Calculated properties

Task: estimate the r²SCAN result for Mg2Ti3N2 in P-3m1.
Answer: net moment 0.00 μB/atom

Q: What does r2SCAN+rVV10 give for AuBO3 in P2_1/c?
A: The bulk modulus is 81 GPa.

Task: estimate the r2SCAN+U result for NaPu(PO4)2 in C2/m.
Answer: sizes of spin moments (with spin-orbit coupling, Pu) 2.66 μB and net spin moment (with spin-orbit coupling) 2.86 μB per formula unit

Task: estimate the r²SCAN result for LaCeVN4 in Cmcm.
Answer: volume 13.3 Å³/atom

Q: What does r²SCAN give for TaVO5 in Pnma (remark: has imaginary modes)?
A: The electronic permittivity is 4.38, the refractive index is 2.09, the birefringence is 0.035, the reflectance below the gap is 0.125, the electronic polarisability is 14.6 Å³ per formula unit and the highest polar longitudinal frequency is 1073 cm-1.

Q: What does r2SCAN+rVV10 with HSE06 band edges give for C on P's site in Sr3AlP3 in Cmce (site 8f at 0 0.21 0.4, in the growth that favours it most)?
A: The formation energy with Fermi level in mid gap is 1.60 eV.

Task: estimate the r²SCAN result for Ba2TaVS6 in C2/m.
Answer: mean electron mass 1.00 m_e

Task: estimate the r²SCAN result for Bi2Cu(SeO3)4 in P2_1/c.
Answer: bulk modulus 41 GPa

Q: What does r²SCAN give for NaPbCuO4 in Imma?
A: The electron mass (along a) is 1.4 m_e, the electron mass (along b) is 13 m_e and the electron mass (along c) is 23 m_e.

Q: What does r²SCAN give for Zr5SnGe2 in I4/mcm?
A: The absorption of a small sphere in water (400 to 700 nm) is 15 μm²/μm³ and the absorption of a small sphere in water (700 to 1350 nm) is 6.8 μm²/μm³.

Q: What does PBEsol give for CsAgC2 in P4/mmm (remark: without LO-TO splitting)?
A: The top optical phonon is 1974 cm-1.
In the lab, CsAgC2 (P42/mmc) shows a highest zone-centre phonon of 1965 cm⁻¹ (powder, Raman).

Q: What does HSE06 give for SrRh2Sn2 in I4/mmm?
A: The theoretical band gap is 0.00 eV.